Calculated properties

K3Sc3SnS8 [No. 166] by r2SCAN → average volume per atom 24 A^3/atom
Pt2Ni2GeSi3 [Pm] by r2SCAN → average volume per atom 14 A^3/atom
YRu3B2 [No. 191] by r2SCAN → average volume per atom 13 A^3/atom [measured: volume = 13.13 Å³/atom (diffraction)]
Ta3Zn3C [Fd-3m] by r2SCAN → average volume per atom 14 A^3/atom
L12 Ni3Fe [No. 221] by HSE06 → average volume per atom 11 A^3/atom [measured: volume = 11.14 Å³/atom (diffraction)]
NdGeF [No. 63] by r2SCAN → average volume per atom 19 A^3/atom
TiPt2Se6 [No. 164] by rev-vdW-DF2 → average volume per atom 22 A^3/atom
NaTlI2 [No. 160] by r2SCAN → average volume per atom 39 A^3/atom
La3Ni2Zn4 [No. 12] by r2SCAN → average volume per atom 21 A^3/atom
indium(I) bromide [No. 63] by LDA → average volume per atom 29 A^3/atom [measured: volume = 32.67 Å³/atom (diffraction)]
CuAl2-type Ta2Ni by r2SCAN → average volume per atom 15 A^3/atom [measured: volume = 15.55 Å³/atom (diffraction)]
LaOSe [No. 64] by r2SCAN → average volume per atom 21 A^3/atom
layered perovskite distrontium ruthenate by r2SCAN → average volume per atom 14 A^3/atom [measured: volume = 13.60 Å³/atom (diffraction)]
W3MoCu2Al10 [No. 123], (001) in-plane biaxial strain of -0.5% by r2SCAN → average volume per atom 14 A^3/atom
NbNi [No. 227] by r2SCAN → average volume per atom 14 A^3/atom
CoMn2S4 [No. 12] by r2SCAN → average volume per atom 16 A^3/atom
MnSn6 [No. 63], external pressure of 4 GPa by SevenNet-l3i5 (machine-learned potential) → average volume per atom 23 A^3/atom
Cs2CuCrS4 [Fddd] by r2SCAN → average volume per atom 29 A^3/atom
Ag5Bi4S9 [I4/mmm] by r²SCAN+rVV10 → average volume per atom 22 A^3/atom
C4H12F10N2Th2 [No. 14] by r²SCAN+rVV10 → average volume per atom 9 A^3/atom [measured: volume = 9.34 Å³/atom (150 K, diffraction)]
Y5Ni2IF [No. 140] by r2SCAN → average volume per atom 23 A^3/atom
CsCl-type thallium(I) iodide by r²SCAN+rVV10 → average volume per atom 37 A^3/atom [measured: volume = 36.99 Å³/atom (diffraction)]
TaNb6Mo2 [C2/m] by r2SCAN → average volume per atom 17 A^3/atom
CaSb2S3O [Cm] by PBEsol → average volume per atom 24 A^3/atom
GaMoO4F [No. 129] by LDA → average volume per atom 13 A^3/atom
AuMg3Zn2 [No. 38] by PET-OMat-S (machine-learned potential) → average volume per atom 18 A^3/atom
AlB3As4 [R3m], at 5 GPa by PET-MAD-S 1.6 (machine-learned potential) → average volume per atom 15 A^3/atom
SrAgZnGe2 [No. 119] by HSE06 → average volume per atom 21 A^3/atom
MnCo4In5 [No. 123] by PET-OMat-S (machine-learned potential) → average volume per atom 16 A^3/atom
Rb2U3WO12 [No. 12] by r²SCAN+U → average volume per atom 18 A^3/atom
Ba2BiPdO6 [No. 12] by r2SCAN → average volume per atom 16 A^3/atom
LiPtF6 [No. 148] by r2SCAN → average volume per atom 12 A^3/atom